triclinic BaRh<sub>2</sub>(P<sub>2</sub>O<sub>7</sub>)<sub>2</sub> in P-1 by r2SCAN → single-crystal elastic constant C24 -3.9 GPa, single-crystal elastic constant C25 1.0 GPa, single-crystal elastic constant C26 -27.6 GPa, single-crystal elastic constant C34 3.3 GPa, single-crystal elastic constant C35 8.7 GPa, single-crystal elastic constant C36 -1.9 GPa
tetragonal TiFe<sub>4</sub>Si<sub>3</sub> in P4/mmm, conduction electrons by r2SCAN+SOC (remark: The undoped crystal's own electrons and holes change the coefficient by 10 μV/K or more up to 10²⁰ per cm³ at 300 K, up to 10²¹ at 600 K and up to 10²¹ at 900 K, and the second set's often at heavier doping and lower temperature too. Those values, of which some even have their sign reversed, hang on the gap, and on giving electrons and holes the same relaxation time. HSE06 gives these bands a gap of 1.10 eV) → max. power factor/τ (T = 300 K) 42 ×10¹⁰ W/(m K² s), max. power factor/τ (T = 600 K) 62 ×10¹⁰ W/(m K² s), max. power factor/τ (T = 900 K) 32 ×10¹⁰ W/(m K² s)
monoclinic Sr<sub>6</sub>InRu<sub>2</sub>O<sub>12</sub> in C2/m by r2SCAN → nearest-neighbour bond length d(Ru–O) 1.93 Å, nearest-neighbour bond length d(In–O) 2.11 Å, nearest-neighbour bond length d(Sr–O) 2.36 Å
orthorhombic OsSiAsP in Pnma by r2SCAN → K<sub>0</sub> 171 GPa
tetragonal Ti<sub>2</sub>NiB<sub>2</sub> in P4/mbm by r2SCAN → Ni quadrupolar coupling constant C<sub>Q</sub> (absolute value) 24.7 MHz, max. NQR freq. (Ni) 12.4 MHz, main component V<sub>zz</sub> of the EFG tensor at B -0.51 ×10²¹ V/m², EFG asymmetry parameter η at the B site 0.67, B quadrupolar coupling constant C<sub>Q</sub> (absolute value) 0.499 MHz, max. NQR freq. (B) 0.268 MHz
orthorhombic PbUO<sub>2</sub>(SeO<sub>3</sub>)<sub>2</sub> in Pmc2<sub>1</sub>, substitutional N impurity at the O site, 4c site (0.35, 0.35, 0.61), most favorable growth conditions for this defect by r2SCAN with HSE06 band edges → formation energy (E<sub>F</sub> = E<sub>g</sub>/2) 3.84 eV
C1b MnPtSb by r2SCAN → density 10.28 g/cm3, energy above the convex hull of competing phases -41 meV atom⁻¹, cohesive energy 4.41 eV/atom, DOS at the Fermi level 0.30 per eV per atom; vs measured: density = 10.38 g/cm³ (C1b, slowly cooled from 850 C, ordered)
C8H8N2 in P212121 by r2SCAN+rVV10 → energy above the convex hull 180 meV atom⁻¹, cohesive energy 5.02 eV/atom, density 1.37 g/cm3
hexagonal Zr<sub>5</sub>Co<sub>19</sub>P<sub>12</sub> in P-62m by r2SCAN → average QTAIM atomic volume of Zr 12.6 Å³, average QTAIM atomic volume of Co 10.5 Å³, average QTAIM atomic volume of P 13.9 Å³
monoclinic YHfSnN<sub>3</sub> in P2<sub>1</sub>/m by r2SCAN+rVV10 → density 7.29 g/cm3, cohesive energy 6.05 eV/atom
monoclinic CaGe(PO<sub>4</sub>)<sub>2</sub> in C2/c by r2SCAN → percent a-axis strain at 1% volumetric strain 0.62, percent change in lattice parameter b per 1% change in volume 0.07, percentage lattice strain Δc/c at 1% volume dilatation 0.39
rock-salt CsH in Fm-3m by PBEsol, Reuss's bound at 300 K, on the crystal relaxed again in that → K<sub>0</sub> 8 GPa; vs measured: bulk modulus = 8 GPa (NaCl structure)
ScPtCo4 in F-43m by PBEsol → K<sub>0</sub> 203 GPa
cubic PdAsTe in P2<sub>1</sub>3 by r2SCAN → Im ε<sub>inter</sub> at ħω = 3 eV 18, Im ε<sub>inter</sub> at ħω = 5 eV 5.6
orthorhombic FeIr<sub>5</sub>(130) slab in Cmmm by r2SCAN → E<sub>surf</sub> 2.89 J m-2
Mo12AlGe3 in Pmmm by r2SCAN → Im ε<sub>inter</sub> at ħω = 0.5 eV 79, Im ε<sub>inter</sub> at ħω = 0.75 eV 45, Im ε<sub>inter</sub> at ħω = 1 eV 37, Im ε<sub>inter</sub> at ħω = 1.25 eV 27, Im ε<sub>inter</sub> at ħω = 1.5 eV 32, Im ε<sub>inter</sub> at ħω = 2 eV 32
tetragonal CO<sub>2</sub> in P4<sub>2</sub>/mnm by MACE-MPA-0+D3(BJ) (machine-learned potential) (remark: doubtful: it relaxed to a cell whose proportions differ from the given one's by over 8%) → arithmetic mean of the Voigt and Reuss shear moduli 2.69 GPa, Hill-averaged Young's modulus 7.21 GPa, C11 13.28 GPa, C12 6.42 GPa, C13 5.23 GPa, C33 9.53 GPa; vs measured: CO2 (solid, Pa-3): Young's modulus = 13.12 GPa (80 K)
tetragonal CuBe<sub>2</sub>AlTe<sub>4</sub> in I-4 by r2SCAN+rVV10 → computed direct band gap 1.87 eV
tetragonal YMgPt<sub>2</sub> in P4/mmm by r2SCAN → density of states at the Fermi energy including spin-orbit interaction 0.42 per eV per atom, binding energy per atom relative to free atoms (SOC included) 5.01 eV/atom
hexagonal Nb<sub>2</sub>Fe<sub>3</sub>Ga in P6<sub>3</sub>/mmc by r2SCAN → V/N 13.9 Å3/atom
rhombohedral CoRh<sub>2</sub>GeO<sub>6</sub> in R3 by r2SCAN+U → average electron effective mass 1.60 m₀
tetragonal K<sub>3</sub>OI in P4/mmm by PET-OMAD-S+D3(BJ) (machine-learned potential) → V/N 27.3 Å3/atom; vs measured: K3OI (Pm-3m): volume = 29.49 Å³/atom (diffraction)
triclinic PbTh(PO<sub>4</sub>)<sub>2</sub> in P-1 by HSE06 → computed direct band gap 6.20 eV, computed band gap with SOC 5.64 eV, computed lowest direct bandgap including spin-orbit interaction 5.69 eV
trigonal RbAg<sub>3</sub>CdC<sub>6</sub>N<sub>6</sub> in P312, neutral vacancy on the N sublattice, supercell size: 34 atoms by HSE06 (remark: doubtful) → computed maximum bandgap in the neighbourhood of the Fermi energy 1.714 eV
rhombohedral BiSc(BO<sub>3</sub>)<sub>2</sub> in R-3, substitutional Sn impurity at the Bi site by r2SCAN with HSE06 band edges → (1+/1−) defect level above the top of the valence band 2.73 eV, (1+/1−) defect level below the bottom of the conduction band 2.39 eV
hexagonal CuSe, structure from r2SCAN relaxation by HSE06 → computed energy band gap 0.00 eV
monoclinic Pd<sub>8</sub>Cu<sub>2</sub>In in C2/m by r2SCAN → plasma energy 4.16 eV, r.m.s. Fermi speed 3.94 ×10⁵ m/s, ρ·λ 13.7 ×10⁻¹⁶ Ω m², min. plasma freq. 3.73 eV, maximum plasma frequency 4.66 eV, ρ × λ (best axis) 12.1 ×10⁻¹⁶ Ω m²
C2/m Ga2O3(100) on Fd-3m C(111) by r2SCAN+rVV10 with HSE06 band edges → valence band offset ΔE<sub>v</sub> (positive if lower in C) -2.30 eV, conduction band offset ΔE<sub>c</sub> (positive if lower in C) -3.43 eV; vs measured: C on Ga2O3 (β): Schottky barrier for electrons = 1.5 eV (single crystal, (-201) face, graphitic carbon contact, after annealing at 595 K in N2, I-V)
Nb8In in I4/mmm, (110) surface, 13.9 Å film by r2SCAN → work function φ 4.51 eV
tetragonal Li<sub>2</sub>WF<sub>6</sub> in P4<sub>2</sub>/mnm by HSE06 → maximum magnitude of the atomic-sphere moment μ(W) 0.93 μ_B
hexagonal ZrFe<sub>5</sub> in P6/mmm by r2SCAN → d ln M/d ln V 0.77, K 152 GPa
orthorhombic ScHfGa<sub>3</sub> in Cmcm by r2SCAN → Re ε<sub>r</sub> at 633 nm wavelength 4.5, dielectric loss factor ε″ at 633 nm wavelength 17